DFT results

With MS2, we obtain for zinc-blende AlSb a compression modulus of 55 GPa. Measurements on it find a bulk modulus of 58 GPa (zincblende). With r²SCAN, we obtain for Ni5InGa2 in I4/mmm a volume per atom of 12 Å^3/atom. Calculations on Li2Mg2Si4O11 in P-1 with r²SCAN yield a root mean square displacement (RMSD) of Si along the crystallographic a axis at 298 K of 0.068 Å, an rms displacement of Si along the b axis at 298 K of 0.071 Å, an rms thermal displacement of Si atoms parallel to c at 298 K of 0.066 Å, a root mean square displacement (RMSD) of O along the crystallographic a axis at 298 K of 0.095 Å, an rms displacement of O along the b axis at 298 K of 0.092 Å and an rms thermal displacement of O atoms parallel to c at 298 K of 0.087 Å. Calculations on ordered In0.25Ga0.75 in Cmcm with r²SCAN yield a L* of 95, an a* of 0.00, a CIE b* of 0.00 and a CIELAB chroma C* of 0.00. With r²SCAN+U, we obtain for Cs2LiMnO4 in Cmc21 a Néel point of 1.2 K, a molecular-field ordering temperature of 1.8 K, a paramagnetic Curie temperature θ_p of -0.50 K, a width of the magnon spectrum of 0.63 meV, a spin-wave velocity v_sw (maximum) of 0.31 km/s and a smallest spin wave velocity of 0.09 km/s. Calculations on K2CuBi in Cmcm with HSE06 yield an effective mass of electrons of 0.18 m₀. With r²SCAN, we obtain for Ba3Sc2O7 in I4/mmm an Im ε_inter at ħω = 3 eV of 0.03 and an Im ε_inter at ħω = 5 eV of 0.10. Calculations on EuCoOS in P63mc with r²SCAN yield an unscreened Drude plasma energy of 0.56 eV, a lowest plasmon energy of 14.56 eV, a solar absorptivity of the opaque material of 77 %, a visible light transmittance of a 10 nm film of 80 %, a width of the energy range where the principal components of Re ε differ in sign of 0.00 eV and an average interband ε₂ between 800 and 2500 nm of 9.7. Calculations on the Zr2Ga–O-terminated diamond(001) interface with r²SCAN yield a specific interfacial energy of -5.80 J m-2. With r²SCAN with HSE06's shift, we obtain for melt-quenched amorphous Ge21Te55Se24 (at.%) (remark: a learned potential made the glass) a n(1550 nm) of 3.727. With PBEsol, we obtain for La2CoIr5Rh4 in Immm a ρ of 14.06 g/cm³, an average nearest-neighbour interatomic distance of 2.625 Å, an a of 5.305 Å, a lattice parameter b of 8.551 Å, a lattice constant c of 8.902 Å and an average distance from Ir to its 8 nearest neighbors of 2.628 Å. Calculations on C13H14BrNO3S in P-1 with r²SCAN+rVV10 yield a computed minimum direct band gap of 4.15 eV. With r²SCAN+rVV10 shifted to the HSE06 gap, we obtain for SrSe3 in P21 a computed excess of the optical onset over the energy gap of 0.28 eV, a direct absorption onset at α = 10 μm⁻¹ of 2.10 eV, an α_direct at λ = 589 nm of 11 per μm and a maximum theoretical PV efficiency for a 0.5-micrometer-thick absorber (direct absorption only) of 20.5 %. With DD-RSH-CAM, we obtain for an oxygen vacancy defect in Y2WO6 in P212121 (crystallographic site 4a located at 0.08, 0.84, 0.03) (remark: further charges may be stable) a charge-state transition level (0/2+) referenced to the VBM of 4.74 eV and a charge-state transition level (0/2+) under the CBM of 1.49 eV. Calculations on BaInAl in C2/m with r²SCAN yield an absolute value of eQV_zz/h at the indium nucleus of 48.5 MHz, a maximum indium nuclear quadrupole resonance (NQR) frequency of 7.62 MHz, a principal component of the electric field gradient at the aluminum site of -0.71 ×10²¹ V/m², an Al quadrupolar asymmetry parameter η_Q of 0.42, an absolute value of eQV_zz/h at the aluminum nucleus of 2.51 MHz and a maximum aluminum nuclear quadrupole resonance (NQR) frequency of 0.730 MHz. With r²SCAN, averaged at 300 K, over all directions, we obtain for Zn3SeS2 in Cc an average hole effective mass of 0.76 m₀. Calculations on MgTiTa in P4/nmm with r²SCAN yield a worst-axis resistivity scaling figure of merit ρ_0 × λ of 24.3 ×10⁻¹⁶ Ω m². With DD-RSH-CAM, we obtain for Hg on Se's site in BaHgSe2 in Pmc21 (site 2a at 0 0.23 0.62) (remark: further charges may be stable) a charge-state transition level (0/2+) referenced to the VBM of 1.39 eV, a charge-state transition level (0/2+) under the CBM of 0.51 eV, a charge-state transition level (2-/0) referenced to the VBM of 1.76 eV and a charge-state transition level (2-/0) under the CBM of 0.15 eV. Calculations on BaSrMgIn in F-43m with PET-OMat-S (machine-learned potential) yield a compression modulus of 23 GPa. With r²SCAN, we obtain for RhIn3 in Cmcm a Bader partial charge averaged over Rh sites of -0.95 e and a Bader partial charge averaged over In sites of 0.32 e. Calculations on CoMn2S4 in C2/m with PET-OMat-S (machine-learned potential) (remark: not the ground state) yield a volume per atom of 14 Å^3/atom. With r²SCAN+rVV10, we obtain for cubic NaBr(100) deposited on tetragonal ThOTe(001) an interfacial work of separation of 0.325 J m-2, a shortest film–substrate distance of 3.16 Å and a dipole potential step across the interface of -0.304 eV. Calculations on a neutral lithium vacancy defect in α-Li2O (Li-rich) with r²SCAN yield a defect formation energy of 3.9 eV. With r²SCAN, we obtain for Cs2(OH)F in P21/m a splitting of the top two valence bands of 0.00 eV. Calculations on KSbBr4 in C2/c with HSE06 yield a computed minimum direct band gap of 3.61 eV, a bandgap calculated with spin–orbit coupling (SOC) of 3.32 eV and a computed smallest same-k valence-to-conduction gap with SOC of 3.37 eV. With r²SCAN+rVV10, we obtain for IO2 in P21/c (remark: without LO-TO splitting) a highest phonon wavenumber at q = 0 (without LO–TO splitting) of 831 cm⁻¹. Experimentally, IO2 (P21/c) has a highest zone-centre phonon of 830 cm⁻¹ (Raman spectroscopy). With r²SCAN, we obtain for La2YBiO4Te2 in Amm2 a longest O bond length in the first coordination shell of 2.386 Å. Calculations on Dy2CoGe2 in C2/m with r²SCAN yield a compression modulus of 97 GPa. Calculations on a (102)-oriented surface of PbSc2O2 in I4/mmm with r²SCAN yield a work function of 3.2 eV. With r²SCAN, we obtain for CuSeO3 in Pbca a volume per atom of 13 Å^3/atom. Experimentally, CuSeO3 (P-1) has a volume of 13.20 Å³/atom (diffraction). Calculations on monoclinic LaS2 with r²SCAN with spin–orbit coupling (remark: The undoped crystal's own electrons and holes change the coefficient by 10 μV/K or more up to 10¹⁸ per cm³ at 900 K, and the second set's often at heavier doping and lower temperature too. Those values hang on the gap, and on giving electrons and holes the same relaxation time. r2SCAN usually makes a gap too narrow. HSE06 gives these bands a gap of 1.33 eV) yield an intrinsic carrier concentration at 600 K of 7.7e+15 cm⁻³ and an intrinsic carrier concentration at 900 K of 2.8e+17 cm⁻³. Calculations on zircon-type ErVO4 with HSE06 (remark: 4f levels left out) yield a computed minimum direct band gap of 4.48 eV.